Calculated properties

Mg1 Mo1 N6 W2 (P1) / r²SCAN / ρ: 8.52 g/cm3 / energy above the convex hull of competing phases: 232 meV atom⁻¹ / cohesive energy per atom: 5.68 eV/atom
rhombohedral Ti5Al2C3 (0001)/4H silicon carbide (0001)B interface, coincidence cell 2 / r2SCAN+rVV10 (remark: this method failed a lab check: work of separation) / work of separation: 6.21 J/m²
Ca1 Cl1 Li1 Mo1 O4 (P21/m) / r²SCAN / magnitude of C_Q(Ca): 2.32 MHz / highest Ca NQR frequency: 0.494 MHz / V_zz at the Mo nucleus: -2.01 ×10²¹ V/m² / η_Q(Mo): 0.66 / magnitude of C_Q(Mo): 1.07 MHz / highest Mo NQR frequency: 0.299 MHz
Cd1 Cl6 K4 (R-3c), (0001) in-plane biaxial strain of +3% / HSE06 / atomic volume: 30.9 Å³/atom; vs observed: unstrained Cd1 Cl6 K4 (R-3c): volume = 27.64 Å³/atom (diffraction)